Calculated properties

DFT (r2SCAN) predicts that Ti2Sc2SbAs (I4mm) has a magnetic moment per atom of 0.00 μB per atom.

HSE06+D3 gives Co2La2S5 (Pnma) a magnetic moment per atom of 0.00 μB per atom.

DFT (r2SCAN) predicts that Ni2TmP2 (I4/mmm) (remark: 4f moments left out) has a magnetic moment per atom of 0.00 μB per atom.

DFT (PBEsol) gives MnNi5Cu6 (Immm) (at 3 GPa) a magnetic moment per atom of 0.40 μB per atom.

DFT (r2SCAN) predicts that Co2MgY2 (Cmmm) has a magnetic moment per atom of 0.00 μB per atom.

DFT (r2SCAN) predicts that SrZrNSF (Amm2) has a magnetic moment per atom of 0.00 μB per atom.

DFT (r2SCAN) gives NbLaSi3 (P63/mmc) a magnetic moment per atom of 0.00 μB per atom.

DFT (r2SCAN) gives PtNiMn2Sb2 (R3m) a magnetic moment per atom of 1.37 μB per atom.

DFT (PBEsol) predicts that hexagonal iron germanide (P6/mmm) (-3.6% strain applied along the [1-100] axis) has a magnetic moment per atom of 0.63 μB per atom. As measured, unstrained FeGe (cubic B20, P213) has a saturation moment per atom of 0.5 μB.

HSEsol predicts that SnInZnCu3O6 (C2) has a magnetic moment per atom of 0.00 μB per atom.

r²SCAN+U gives U3InO10 (P-1) a magnetic moment per atom of 0.00 μB per atom.

DFT (r2SCAN) gives Mo2Fe21B6 (Fm-3m) a magnetic moment per atom of 1.60 μB per atom.

hybrid DFT (HSE06) predicts that ferric oxide (I212121) has a magnetic moment per atom of 0.50 μB per atom. In the lab, Fe2O3 (γ (cubic, spinel type), Fd-3m) shows a saturation moment per atom of 0.478 μB (at saturation).

hybrid DFT (HSE06) predicts that HgSi2O4 (P3m1) has a magnetic moment per atom of 0.00 μB per atom.

DFT (r2SCAN) predicts that CeAl4 (I4/mmm) has a magnetic moment per atom of 0.20 μB per atom.

optB88-vdW gives CoIr5 (P4/mmm) a magnetic moment per atom of 0.00 μB per atom.

DFT (r2SCAN) gives Be3Ir4V (Pmmn) a magnetic moment per atom of 0.00 μB per atom.

DFT (r2SCAN) predicts that V2Ti2AlS8 (Imm2) has a magnetic moment per atom of 0.00 μB per atom.

DFT (r2SCAN) predicts that PaLiAsO (P4/nmm) has a magnetic moment per atom of 0.25 μB per atom.

DFT (r2SCAN) predicts that TaZr2C3 (I4/mmm) has a magnetic moment per atom of 0.00 μB per atom.

DFT (r2SCAN) predicts that Cr4CoAgSe8 (F-43m) has a magnetic moment per atom of 0.63 μB per atom.

r²SCAN+U predicts that Mn4La2Ra2O11 (Cmmm) has a magnetic moment per atom of 0.00 μB per atom.

r²SCAN+rVV10 predicts that Sr2BC5 (C2) has a magnetic moment per atom of 0.00 μB per atom.

r²SCAN+rVV10 predicts that ReKRbBr6 (P-31c) has a magnetic moment per atom of 0.00 μB per atom.